Crystal  Space group  Case  observed  Theory  Remark  Result
trigonal RbLiGeF<sub>6</sub>  P312, no. 149  -  -  DFT (r2SCAN)  -  electron mass (in the ab plane) 0.68 m_e; electron mass (along c) 0.67 m_e
monoclinic tungsten dioxydifluoride (WO<sub>2</sub>F<sub>2</sub>)  Cc, no. 9  atomically thin sheet, 1-layer slab  -  r2SCAN+rVV10  -  cleavage energy 0.41 J/m2
hexagonal Ti<sub>6</sub>SnBi<sub>2</sub>  P-62m, no. 189  -  -  mBEEF  -  volume 19.6 Å³/atom
tetragonal Al<sub>6</sub>As<sub>5</sub>Sb  P-4m2, no. 115  -  -  PET-OMat-S (machine-learned potential)  -  lowest optical phonon at the zone centre (negative if imaginary) 54.46 cm⁻¹; mean lattice thermal conductivity at 300 K 36.27 W/(m K); lattice thermal conductivity across the c axis at 300 K 41.91 W/(m K); lattice thermal conductivity along the c axis at 300 K 25.00 W/(m K); mean lattice thermal conductivity at 300 K with a single isotope of each element 36.53 W/(m K)
cubic TaFeCoGa  F-43m, no. 216  (100) surface plane, terminated by TaGa over FeCo  -  DFT (r2SCAN)  -  work function 4.03 eV
tetragonal La<sub>2</sub>Pd<sub>2</sub>Au  P4/mbm, no. 127  -  -  DFT (r2SCAN)  -  colour CIELAB (L*) 74; colour CIELAB (a*) 3; colour CIELAB (b*) 8; colour CIELAB (C*) 9
tetragonal Y<sub>5</sub>Cu<sub>4</sub>Ga  P4/mmm, no. 123  +1.2% uniaxial strain parallel to [001]  -  DFT (r2SCAN)  -  lattice constant a 3.472 Å; lattice constant c 17.67 Å; density 5.991 g/cm³; mean distance to the nearest neighbour 3.015 Å; shortest distance from Cu to its first shell of neighbours 3.002 Å; longest distance from Cu to its first shell of neighbours 3.019 Å
orthorhombic Ga<sub>3</sub>AlN<sub>4</sub>  Amm2, no. 38  +1.5% uniaxial strain parallel to [001]  Ga3AlN4 (alloy, P63mc): band gap = 3.95 eV (film, 106 nm, 300 K, spectroscopic ellipsometry)  PBEsol+D3(BJ)  -  calculated band gap 2.21 eV
Zr-terminated ZrB<sub>2</sub>(0001)/Hf(0001) interface  -  -  -  r2SCAN+rVV10  -  work of separation 3.98 J/m²; work of adhesion (at most twice the metal's surface energy) 3.98 J/m²; contact angle 33 degrees; spacing 2.78 Å
α-quartz GeO2  P3121  Al on Ge's site next to Al on Ge's site  -  DFT (r2SCAN)  -  transition level above valence band (-1/-2) 2.22 eV
TiAl3-type NbGa<sub>3</sub>(112)/monoclinic YTaO<sub>4</sub>(001) interface  -  -  -  r2SCAN+rVV10  this method failed a lab check: work of separation  work of separation 1.31 J/m²
Br5MgMnTl  C2/c  -  -  r2SCAN+U+rVV10  -  mean spins with what they induce (Mn) 5 μB
orthorhombic NaCrTiO<sub>4</sub>  Imma, no. 74  -  -  r2SCAN+U  -  hole mass (along b) 6.4 m_e; hole mass (along a) 8.6 m_e
monoclinic Sr<sub>3</sub>Pd<sub>2</sub>Sn<sub>4</sub>  C2/m, no. 12  -  -  DFT (r2SCAN)  -  elastic constant (C11) 95.9 GPa; elastic constant (C12) 47.0 GPa; elastic constant (C13) 24.9 GPa; elastic constant (C22) 101 GPa; elastic constant (C23) 36.9 GPa; elastic constant (C33) 78.9 GPa
AgBO2  I-42d  at 600 K  -  DFT (r2SCAN)  -  median free path (heat carriers) 2.5 nm; median speed (heat carriers) 3.3 km/s; median lifetime (heat carriers) 1.8 ps
Hf-terminated SrHfO<sub>3</sub>(010)/Ag(001) interface  -  -  -  r2SCAN+rVV10  -  spacing 2.34 Å
cubic PdPt<sub>2</sub>Se<sub>4</sub>  Fd-3m, no. 227  -  -  DFT (r2SCAN)  -  permittivity at 633 nm (ε1) 1.6; permittivity at 633 nm (ε2) 25
tetragonal MnAlSi  I4mm, no. 107  -  -  DFT (r2SCAN)  -  magnetic moment 0.00 μB/atom
rhombohedral Y<sub>3</sub>Ni<sub>3</sub>Cd<sub>2</sub>N<sub>2</sub>  R-3m, no. 166  -  -  DFT (r2SCAN)  -  density of states within about 0.4 eV of the Fermi level 0.459 states/eV per atom
cubic Cs<sub>2</sub>MnSnBr<sub>6</sub>  Fm-3m, no. 225  -  -  hybrid DFT (HSE06)  -  calculated least direct gap 2.81 eV; calculated band gap with spin-orbit coupling 2.68 eV
diopside (calcium magnesium disilicate)  -  point defect P<sub>Si</sub>  -  hybrid DFT (HSE06)  -  transition level above valence band (+1/-1) 5.03 eV; transition level below conduction band (+1/-1) 1.97 eV
tetragonal Mg<sub>5</sub>Zn<sub>4</sub>Al<sub>4</sub>  I4/m, no. 87  -  -  DFT (r2SCAN)  metallic, and in good metals electrons carry most of the heat  bulk over shear modulus 2.58; longitudinal sound speed 5.19 km/s; transverse sound speed 2.62 km/s; mean sound speed 2.94 km/s; Debye temperature 334 K; minimum lattice thermal conductivity 0.84 W/(m K)
perovskite TlCrO<sub>3</sub>  -  -  Néel temperature = 89 K (by magnetic susceptibility and heat capacity)  r2SCAN+U  -  Neel temperature 59 K; mean field temperature 78 K; Curie Weiss temperature -90 K; magnon bandwidth 16 meV; fastest magnon speed 6.1 km/s; slowest magnon speed 4.1 km/s
Sc4Rh2Cu  R-3m  -  -  DFT (r2SCAN)  -  elastic constant (C11) 151 GPa; elastic constant (C12) 84.7 GPa; elastic constant (C13) 86.1 GPa; elastic constant (C33) 140 GPa; elastic constant (C44) 47.9 GPa; elastic constant (C14) 14.5 GPa
orthorhombic Ti<sub>5</sub>Pb  Cmmm, no. 65  -  -  DFT (PBEsol)  -  density of states within about 0.2 eV of the Fermi level 1.262 states/eV per atom
Mn3Pt  P-4m2  -  Mn3Pt (phase not stated): ordered moment = 3 μB (for Mn, 77 K, atomically ordered)  mBEEF  -  density of states within about 0.4 eV of the Fermi level 0.611 states/eV per atom; largest spin moment on one atom 3.579 μB
rhombohedral GaSnO<sub>2</sub>  R-3m, no. 166  -  -  DFT (r2SCAN)  -  bulk modulus 146 GPa
cubic Tb<sub>3</sub>Ir<sub>4</sub>Ge<sub>13</sub>  Pm-3n, no. 223  -  -  DFT (r2SCAN)  -  nearest neighbours (Ir–Ge) 2.49 Å; nearest neighbours (Ge–Ge) 2.60 Å; nearest neighbours (Tb–Ge) 3.13 Å
chalcopyrite InAlAs<sub>2</sub>  I-42d, no. 122  -  -  hybrid DFT (HSE06)  -  formation energy -0.48 eV/atom
hexagonal YRhIn  P-62m, no. 189  -  -  DFT (r2SCAN)  -  elastic constant (C11) 145 GPa; elastic constant (C12) 93.5 GPa; elastic constant (C13) 89.5 GPa; elastic constant (C33) 126 GPa; elastic constant (C44) 44.8 GPa
cubic Ba<sub>3</sub>Ag<sub>4</sub>Al<sub>4</sub>  I-43m, no. 217  -  -  DFT (r2SCAN)  -  plasma frequency 2.36 eV; rms Fermi velocity 2.42 ×10⁵ m/s; resistivity times mean free path 25.8 ×10⁻¹⁶ Ω m²; spin polarisation of current 17 %
orthorhombic LaAuAl  Pnma, no. 62  point defect V<sub>Au</sub><sup>0</sup>, Au-rich regime  -  DFT (r2SCAN)  ends as Al on Au's site beside a vacancy of Al  unrelaxed formation energy 2.93 eV